Computed values

Within r²SCAN, ordered Si0.25Ge0.75 (R3m, No. 160) ((0001)-plane biaxial strain: -1.5%) is found to have an a-axis length of 3.907 Å, a unit cell dimension c of 39.06 Å, a ρ_calc of 4.747 g/cc, an average nearest-neighbour interatomic distance of 2.401 Å, a distance from germanium to the closest atom in its first coordination shell of 2.393 Å and a maximum first-shell bond length around germanium of 2.454 Å. Within r²SCAN, RuAl2 (Fddd) (+0.5% biaxial strain in the (100) plane) is found to have an a-axis length of 4.695 Å, a unit-cell edge length b of 8.019 Å, a unit cell dimension c of 8.827 Å, a ρ_calc of 6.197 g/cc, an average nearest-neighbour interatomic distance of 2.579 Å and a distance from aluminum to the closest atom in its first coordination shell of 2.579 Å. In experiments on RuAl2 (Fddd), a = 4.716, b = 8.011, c = 8.788 Å (powder, X-ray Rietveld refinement, on the paper's own axes). In experiments on unstrained RuAl2 (Fddd), the density is 6.206 g/cm³ (X-ray). Within r²SCAN, SrPtNi (Imma) is found to have an a-axis length of 5.287 Å, a unit-cell edge length b of 5.539 Å, a unit cell dimension c of 7.482 Å, a ρ_calc of 10.35 g/cc, an average nearest-neighbour interatomic distance of 2.802 Å and a mean interatomic distance between strontium and its 16 nearest neighbouring atoms of 3.185 Å. Within r²SCAN, As incorporated on the P sublattice (As_P) in Be2PN3 (Cmc21, No. 36) (site fraction 1/6) is found to have an a-axis length of 8.475 Å, a unit-cell edge length b of 4.896 Å, a unit cell dimension c of 4.594 Å, a ⟨d⟩ from the doped site to its 4 NNs of 1.775 Å and a relative change in volume per atom of 1.675 %. Within r²SCAN, ordered RhCd0.5Hg1.5 (Cmmm, No. 65) (uniaxially strained by -1.5% along [010]) is found to have an a-axis length of 4.243 Å, a unit-cell edge length b of 12.69 Å, a unit cell dimension c of 3.992 Å, a ρ_calc of 14.22 g/cc, an average nearest-neighbour interatomic distance of 2.837 Å and a distance from cadmium to the closest atom in its first coordination shell of 2.905 Å. Pb2Cd6S7Se (P3m1) was studied in r²SCAN, where its a-axis length equals 4.225 Å, its unit cell dimension c equals 29.08 Å, its ρ_calc equals 5.142 g/cc and its average nearest-neighbour interatomic distance equals 2.591 Å. Zr incorporated on the In sublattice (Zr_In) in chalcopyrite silver indium sulfide (I-42d, No. 122) (Zr doping level: 12.5%) was studied in r²SCAN, where its a-axis length equals 5.875 Å, its unit cell dimension c equals 11.46 Å, its ⟨d⟩ from the doped site to its 4 NNs equals 2.462 Å and its relative change in volume per atom equals 0.417 %. copper(II) chromate (CuCrO4) (Cmcm, No. 63) (uniaxially strained by -0.8% along [100]) was studied in r²SCAN (remark: doubtful: this method may have relaxed the cell to another structure than the given one), where its a-axis length equals 5.465 Å, its unit-cell edge length b equals 8.095 Å, its unit cell dimension c equals 6.293 Å and its ρ_calc equals 4.284 g/cc. Experimentally, CuCrO4 (CrVO4 structure type, orthorhombic, Cmcm) has a = 5.439, b = 8.972, c = 5.89 Å (300 K, Cmcm setting, x-ray powder diffraction, on the paper's own axes).